Calculated properties

V6CoAs [Pm-3] / DFT-r2SCAN (remark: metallic, and in good metals electrons carry most of the heat) / B/G ratio: 2.12 / compressional wave velocity: 6.83 km s⁻¹ / transverse speed of sound: 3.68 km s⁻¹ / mean sound velocity vm: 4.11 km s⁻¹ / T_Debye: 523 K / lower limit of lattice thermal conductivity: 1.4 W m⁻¹ K⁻¹
Ca2LaTaO6 [R-3], at 5 GPa / DD-RSH-CAM+SOC / computed lowest direct bandgap: 6.891 eV
VLiCs2S4 [Fddd, No. 70] / r2SCAN+rVV10 / me* (DOS): 1.7 m₀ / effective density of states for electrons at T = 300 K: 5.6e+19 cm⁻³ / energy of the next conduction band above the lowest one: 0.03 eV / effective mass (holes): 2.5 m₀ / mdh*: 3.2 m₀ / valence band effective density of states Nv at 300 K: 1.4e+20 cm⁻³
NiF3 (10-11) surface [R-3, No. 148], terminated by F over Ni, from the bulk band edges / DFT-HSE06 (remark: The electron affinity lies outside the usual range, so it may be wrong) / VBM depth below vacuum: 10.63 eV
HfO2 [Pa-3, No. 205] / PET-MAD-S 1.6 (machine-learned potential) / atomic volume: 11.4 A^3/atom [expt.: HfO2 (P21/c): volume = 11.53 Å³/atom (diffraction)]
TiSnS4 [P2/m] / r2SCAN+rVV10 / elastic stiffness C11: 125 GPa / elastic stiffness C12: 32.9 GPa / elastic stiffness C13: 13.9 GPa / elastic stiffness C22: 149 GPa / elastic stiffness C23: 12.3 GPa / elastic stiffness C33: 29.7 GPa
MgK2SiS4 [I-42m, No. 121] / DFT-PBEsol / elastic constant C13: 10.54 GPa / elastic constant C33: 96.83 GPa / elastic constant C44: 11.45 GPa / Voigt-Reuss-Hill Poisson ratio ν_VRH: 0.270 / longitudinal sound velocity vl (polycrystalline): 4.599 km s⁻¹ / transverse sound velocity vt of the polycrystalline aggregate: 2.581 km s⁻¹
NiVBaP2 [I-4m2, No. 119], ε_biax = -1% in the (001) plane / DFT-PBEsol / DOS near EF (about ±0.2 eV): 0.491 states/eV per atom / spin polarisation near the Fermi level: 48.96 % / largest local magnetic moment (spin contribution): 0.916 μ_B / magnetocrystalline anisotropy K per atom (K > 0 for an easy axis): -0.001 meV atom⁻¹ / MAE per unit volume (positive for easy-axis anisotropy): -0.010 MJ/m³ / μ_orb of the most magnetic element: -0.004 μ_B
Mn3WTi2 [P4/mmm, No. 123] / DFT (LDA) / DOS near EF (about ±0.2 eV): 0.800 states/eV per atom / largest local magnetic moment (spin contribution): 0.001 μ_B
HgAg2SiSeS3 [Cm, No. 8] / DFT-r2SCAN / elastic stiffness C46: 0.3 GPa
TiCuGd2O6 [P2_1/m, No. 11] / HSE06, on the structure from r2SCAN / optical dielectric constant: 4.85
Ir3Co3Cr2 [Fmmm, No. 69] / MACE-MPA-0 (machine-learned potential) / bulk modulus K: 245 GPa
BiZnO3 [R3] / DFT-r2SCAN / E_form: -1.20 eV/atom
ordered Mg0.5Cd0.5Se [R3m, No. 160], at a temperature of 300 K / r2SCAN+rVV10 / grain-interior phonon thermal conductivity parallel to a at 100 nm grain size: 4.8 W m⁻¹ K⁻¹ / intragranular κ_lat along the b axis (grain size 100 nm): 4.8 W m⁻¹ K⁻¹ / intragrain lattice thermal conductivity along c for a grain size of 100 nm: 2.9 W m⁻¹ K⁻¹
ordered Mg2Sn0.5Ge0.5 [P4/mmm, No. 123] / DFT-r2SCAN / elastic stiffness C11: 106 GPa / elastic stiffness C12: 19.4 GPa / elastic stiffness C13: 23.9 GPa / elastic stiffness C33: 104 GPa / elastic stiffness C44: 42.7 GPa / elastic stiffness C66: 40.2 GPa
Mg4Ag15Ga [P4/mmm] / DFT-r2SCAN / E_form: -0.10 eV/atom
Ir2TaAl [P4/mmm] / DFT-r2SCAN / mean Bader charge on iridium atoms: -1.82 e / mean Bader charge on tantalum atoms: 1.39 e / mean Bader charge on aluminum atoms: 2.25 e
GaP [I4mm, No. 107] / DFT-HSE06 / atomic volume: 18.0 A^3/atom [expt.: GaP (F-43m): volume = 20.24 Å³/atom (diffraction)]
MgBiFrTe3 [P2_1/m, No. 11] / r2SCAN+rVV10 / atomic volume: 40.7 A^3/atom
Nb0.5Fe0.5B [Cmcm, No. 63], statistically disordered mixed crystal / DFT-r2SCAN / atomic volume: 10.1 A^3/atom
KTe2F9 [P-1, No. 2] / r2SCAN+rVV10 / mn* at 6° to the bc-plane normal: 5.4 m₀ / me* at 19° from b: 10 m₀ / me* (20° from c*): 22 m₀
Sr3Al2Se6O18 [R-3c, No. 167] / r2SCAN shifted to the HSE06 gap / no(589 nm): 1.87 / index of refraction for c-polarized light (589 nm): 1.73
PbTe(100)/Li2CN2(101) stack / r2SCAN+rVV10 / work of separation per unit area: 0.43 J/m2 / smallest cross-interface atomic separation: 2.74 Å / potential step due to the interface dipole: 0.75 eV
Zn2CdMg2Se5 [Imm2, No. 44] / derived from AMSET without the carriers' screening of phonons (r2SCAN's bands fitted to HSE06's, with spin-orbit coupling), and from the phonons' Boltzmann equation (r2SCAN) / ZT_max (n-type, T = 900 K, κph scaled from 300 K): 0.175
apatite-type Os3Ba5O15Cl, at a temperature of 600 K / DFT-r2SCAN / lattice thermal conductivity κL: 0.61 W m⁻¹ K⁻¹ / isotopically pure lattice thermal conductivity: 0.62 W m⁻¹ K⁻¹ / phonon thermal conductivity for a grain size of 100 nm: 0.58 W m⁻¹ K⁻¹ / thermal diffusivity α (lattice only): 0.27 mm²/s / isochoric volumetric heat capacity: 2.26 MJ/(m³ K) / heat-capacity-weighted anharmonic linewidth (% of frequency): 7.5
IrTi6P2 [P-62m, No. 189] / DFT-r2SCAN / Ti 3d orbital occupancy per atom: 3.0 / EF-referenced center of mass of the occupied Ti 3d partial DOS: -1.75 eV / Ir 5d orbital occupancy per atom: 7.9 / EF-referenced center of mass of the occupied Ir 5d partial DOS: -3.75 eV / P 3p orbital occupancy per atom: 3.9 / EF-referenced center of mass of the occupied P 3p partial DOS: -4.17 eV
N [Immm, No. 71], at 3 GPa / TASK / computed band gap: 7.75 eV [expt.: N2 (Pa-3): optical gap = 8.5 eV (film, 6 K, VUV absorption)]
Mg3Cs4H10 [Cmce, No. 64] / DFT-r2SCAN / mh* along b: 1.6 m₀ / c-axis hole effective mass: 1.9 m₀ / effective mass of holes in the a direction: 4.2 m₀
C5H8N2S [Cmcm, No. 63] / r2SCAN+SOC / Eg (r2SCAN+SOC): 3.38 eV
Ta4WMn [P4/mmm] / DFT-r2SCAN / real part of the dielectric function at 633 nm: 3.5 / optical dielectric constant (imaginary part, 633 nm): 27
amorphous Ge37As23Se40 / r2SCAN+rVV10 (remark: a learned potential made the glass; this method failed its lab check; its conductivities tend to be low) / Allen–Feldman thermal conductivity κAF at T = 100 K: 0.168 W m⁻¹ K⁻¹ / Allen–Feldman thermal conductivity κAF at T = 150 K: 0.180 W m⁻¹ K⁻¹ / Allen–Feldman thermal conductivity κAF at T = 200 K: 0.186 W m⁻¹ K⁻¹ / Allen–Feldman thermal conductivity κAF at T = 250 K: 0.189 W m⁻¹ K⁻¹ / Allen–Feldman thermal conductivity κAF at T = 400 K: 0.192 W m⁻¹ K⁻¹ / Allen–Feldman thermal conductivity κAF at T = 500 K: 0.193 W m⁻¹ K⁻¹
Al substituting for Si at the MoSi2(110)/Si(001) interface, 1.12×10¹⁴ cm⁻² / DFT-r2SCAN (remark: an idealized interface; this method failed its lab check) / Schottky barrier height for electrons, φBn: 0.58 eV / valence-band Schottky barrier: 0.20 eV